Simulation summary

When Mo15Sn2Se19 in R-3c (-1% biaxial strain in the (0001) plane) is calculated with GFN1-xTB (tight binding), the mean atomic volume is 22.3 Å^3/atom. When MgZn3O4 in Pmn21 is calculated with HSE06 hybrid DFT, the theoretical band gap is 3.21 eV. When MgZn3O4 (alloy, P63mc) is measured, the band gap is 3.83 eV (film, optical absorption). We ran r2SCAN meta-GGA on MnCu15Au4 in P4/mmm and found that its formation energy is -0.04 eV per atom. When ScMn4Pd15 in P4/mmm is calculated with r2SCAN meta-GGA, the electric field gradient (EFG) V_zz at scandium nuclei is -0.12 ×10²¹ V/m², the η_Q(Sc) is 0.00, the Sc NQCC (absolute value) is 0.651 MHz and the highest Sc NQR frequency is 0.140 MHz. When an Au atom occupying an Al lattice site (Au_Al) in alpha-alumina (1 in 16) is calculated with GGA-PBEsol, the net spin magnetization integrated over the cell is 1.999 μ_B and the maximum local spin moment is 0.865 μ_B. When TmNiGe3 in Cmmm is calculated with r2SCAN meta-GGA, the electron-phonon resistivity at 300 K is 30.0 μΩ-cm. We ran r2SCAN meta-GGA on AmN (americium nitride) in Fm-3m and found that its average Am Bader charge is 1.64 e and its average N Bader charge is -1.64 e. When LaAuInGa in F-43m is calculated with r2SCAN meta-GGA, the partial DOS of La 5d states at E_F per eV and La atom is 0.37, the partial DOS of La 4f states at E_F per eV and La atom is 0.12, the partial DOS of Au 5d states at E_F per eV and Au atom is 0.069, the partial DOS of In 5s states at E_F per eV and In atom is 0.053, the partial DOS of In 5p states at E_F per eV and In atom is 0.23 and the partial DOS of Ga 4s states at E_F per eV and Ga atom is 0.063. When BaSnF6 (barium hexafluorostannate) in R-3 is calculated with r2SCAN meta-GGA, the mean on-site force constant Φ_ii of Ba is 80 N/m, the mean on-site force constant Φ_ii of Sn is 577 N/m and the mean on-site force constant Φ_ii of F is 126 N/m. When Ca4Ag2In in P63/mmc is calculated with r2SCAN meta-GGA, the CIELAB lightness L* is 83, the a* coordinate in CIELAB color space is 2, the CIELAB yellow-blue coordinate b* is 14 and the CIE 1976 a,b chroma is 14. We ran r²SCAN+rVV10 with HSE06 band edges on the Fm-3m Pt (100)/P42/mbc PdSe (001) contact (remark: this method failed a lab check: a barrier's change between two metals on one substrate) and found that its Φ_Bn is 0.182 eV and its Φ_Bp is 0.727 eV. We ran r²SCAN+rVV10 shifted to the HSE06 gap on Rb2AsCl3F2 in P-1 and found that its long-wavelength refractive index is 1.79, its electronic part of the relative permittivity (ε_el) is 3.19, its refractive index at 589 nm is 1.83, its long-wavelength refractive-index anisotropy is 0.046, its double refraction for 589 nm light is 0.057 and its Abbe coefficient is 23. When the H interstitial (H_i) in CuNb13O33 in C2/m (in the growth that favours it most) is calculated with r²SCAN with HSE06 band edges (remark: By its imaginary polar vibration the perfect crystal would distort at 0 K, and these numbers are for the undistorted form), the E_f(q = +1, E_F = E_VBM) is -1.06 eV, the E_f(q = 0, E_F = E_VBM) is 0.92 eV and the E_f(q = -1, E_F = E_VBM) is 3.00 eV. We ran GGA-PBEsol on Ir2RhAl3 in Cmmm (-1% biaxial strain in the (001) plane) (remark: doubtful: the average over energy may be far from the value at the Fermi level itself, and can even change the other way) and found that its mean density of states in a window of roughly ±0.2 eV centred on E_F is 0.304 states/eV per atom. When Mg2NiCu in P4/mmm is calculated with r2SCAN meta-GGA, the mean Bader basin volume V_Bader of Mg is 5.6 Å3, the mean Bader basin volume V_Bader of Ni is 23.4 Å3 and the mean Bader basin volume V_Bader of Cu is 23.2 Å3. When Y3MnO6 in Cmc21 is calculated with r²SCAN+U, the elastic constant C11 is 239 GPa, the elastic constant C12 is 96.1 GPa, the elastic constant C13 is 90.7 GPa, the elastic constant C22 is 272 GPa, the elastic constant C23 is 70.0 GPa and the elastic constant C33 is 322 GPa. When Li2SrAg2 in P4/mmm is calculated with GGA-PBEsol, the net spin moment is 0.00 Bohr magnetons per atom. When LaZnFe2O6 in Pm is calculated with r²SCAN+U, the mean Bader basin volume V_Bader of La is 17.0 Å3, the mean Bader basin volume V_Bader of Zn is 10.3 Å3, the mean Bader basin volume V_Bader of Fe is 7.1 Å3 and the mean Bader basin volume V_Bader of O is 11.8 Å3. When KSi2O4(OH) (potassium hydrogen disilicate) in C2/m is calculated with r2SCAN meta-GGA, the static dielectric constant is 6.5. We ran r2SCAN meta-GGA on ZrCo2Cu in P4/mmm and found that its density of states at the Fermi energy is 0.42 per eV per atom. We ran r²SCAN+rVV10 on CdPb3S3Se in R3m and found that its formation energy is -0.53 eV per atom. We ran r2SCAN meta-GGA on CaPd2GaSi in P4/nmm and found that its formation energy is -0.79 eV per atom. We ran r2SCAN meta-GGA on RaSi7N10 in Pc and found that its electric field gradient (EFG) V_zz at radium nuclei is -12.6 ×10²¹ V/m² and its η_Q(Ra) is 0.07. We ran r2SCAN meta-GGA on Ba4Pu3MoO12 in Im-3m and found that its mean atomic volume is 16.1 Å^3/atom. When La2HgC2 in C2/c is calculated with r2SCAN meta-GGA, the R at λ = 450 nm is 39 %, the R at λ = 550 nm is 53 %, the R at λ = 633 nm is 57 % and the R at λ = 650 nm is 58 %. When AgInGeS4 in I-4 is calculated with r²SCAN shifted to the HSE06 gap, the ordinary index n_o at 589 nm (E ⊥ c) is 2.62 and the refractive index n in the crystallographic c direction at λ = 589 nm is 2.57. We ran r²SCAN+rVV10 on AlAsBr6 in C2/m and found that its shortest Al–Br bond length is 2.25 Å and its shortest As–Br bond length is 2.32 Å. We ran r2SCAN meta-GGA on In4AlSb5 in I-4m2 (+1.5% shear strain between [110] and [001]) and found that its energy relative to the unstrained structure is 0.744 meV per atom and its shearing stress is 0.468 GPa. We ran r2SCAN meta-GGA on MnPd3Sb in P4/mmm and found that its partial DOS of Mn 3d states at E_F per eV and Mn atom is 0.43, its partial DOS of Pd 4d states at E_F per eV and Pd atom is 0.48, its partial DOS of Sb 5s states at E_F per eV and Sb atom is 0.049 and its partial DOS of Sb 5p states at E_F per eV and Sb atom is 0.83. We ran HSE06 hybrid DFT on C4H8CuN2O4 in P21/c and found that its theoretical direct band gap is 4.14 eV. We ran r²SCAN+rVV10 on RbZnUTe3 in P21/m and found that its Zn NQCC (absolute value) is 5.48 MHz and its highest Zn NQR frequency is 1.64 MHz. When Ca4AuSb3 in Fdd2 is calculated with r2SCAN meta-GGA, the mean atomic volume is 32.6 Å^3/atom.